The first ionization energy is 13.60 eV for H, 24.59 eV for He, 5.39 eV for Li and 9.32 eV for Be.